Reported measurements

[experimental] NaNbO3 (Pm-3m, powder): Enthalpy of ilmenite-type (R-3) NaNbO3 minus that of the stable orthorhombic perovskite form (not the cubic one), per mole of NaNbO3; positive means the ilmenite is metastable; uncertainty 1.3 kJ/mol: value = 5.5 kJ/mol
[experimental] AlNi3 (Pm-3m, polycrystal, 1575 K): Partial molar enthalpy of mixing of Al in Ni3Al with 18.1 at.% Pt replacing Ni (Ni-24.0Al-18.1Pt), at 1575 K, per mole of Al relative to pure liquid Al; negative is exothermic: value = -207.8 kJ/mol
[experimental] ZnO (F-43m, powder, 302.75 K): Enthalpy of the rocksalt-to-wurtzite transition of ZnO at ambient pressure and 303 K, H(wurtzite) minus H(rocksalt) per mole of ZnO; negative means wurtzite is lower (zinc blende was not measured): value = -11.7 kJ/mol
[experimental] Au (Fm-3m): Activation energy for thermal desorption of oxygen atoms dissolved in the bulk of gold after ion implantation (positive: barrier to release the oxygen to the gas). It is a kinetic barrier, not a formation or solution energy, and the lattice site of O is not specified: value = 204 kJ/mol
[experimental] SiO2 (C2/c): Enthalpy of solution of rutile TiO2 in coesite, per mole of TiO2, with Ti on tetrahedral Si sites in the dilute limit (6-182 ppm Ti by weight); positive means endothermic. It is the zero-pressure enthalpy term (uncertainty 4.686) of a fit to Ti solubilities measured at 700-1050 degC and 32-40 kbar: value = 55.068 kJ/mol
[experimental] Bi2Te3 (R-3m, polycrystal, 298 K): Heat released (-ΔHmix, positive is exothermic) on forming Bi2Te1.8Se1.2 from 0.6 Bi2Te3 + 0.4 Bi2Se3 at 298 K, per mole of formula units; uncertainty ±1.2: value = 0.9 kJ/mol